Task: estimate the DFT (r2SCAN) result for orthorhombic strontium niobium oxynitride (space group Ima2, no. 46) (remark: signs depend on the cell's orientation).
Answer: second-order NLO tensor element d$_{33}$ -40.4 pm/V, second-order NLO tensor element d$_{32}$ -19.3 pm/V and second-order NLO tensor element d$_{31}$ -11.0 pm/V

Q: What does DFT (r2SCAN) give for triclinic Hf$_7$GdHO$_{15}$ (space group P1, no. 1)?
A: The D$_{calc}$ is 9.60 g/cm3, the decomposition energy ΔE$_d$ (compound minus competing phases) is 37 meV per atom and the cohesion energy is 7.49 eV per atom.

Task: estimate the hybrid DFT (HSE06) result for CsK2TlCl4 (space group P2/m) (+1.5% biaxial strain in the (010) plane).
Answer: computed smallest valence-to-conduction band gap at the same k-point 5.024 eV and median optical transition energy 9.985 eV

Q: What does r²SCAN+rVV10 give for tetragonal AlNaGe (space group P4/nmm, no. 129)?
A: The net spin moment is 0.00 Bohr magnetons per atom.

Q: What does DFT (r2SCAN) give for HfTa2Rh5 (space group Pbam)?
A: The formation energy from the elements is -0.65 eV per atom.

Task: estimate the r²SCAN+rVV10 result for monoclinic TiZrK$_2$O$_6$ (space group Cm, no. 8) (+1.6% uniaxial strain along [100], other dimensions held).
Answer: CBM effective mass 1.67 m₀

In the lab, Sr2NiMoO6 (I4/m) shows an ordered moment of 1.88 μB (for Ni, 20 K, neutron powder diffraction).
Task: estimate the hybrid DFT (HSE06) result for cubic double perovskite strontium nickel molybdate.
Answer: largest magnitude of the magnetisation integrated over one Ni-centred atomic sphere 1.72 Bohr magnetons

Task: estimate the r²SCAN+rVV10 result for cubic ScPt$_3$(100) grown on cubic cesium lead bromide (100) (remark: this method failed a lab check: work of separation).
Answer: interfacial work of separation 1.30 J/m²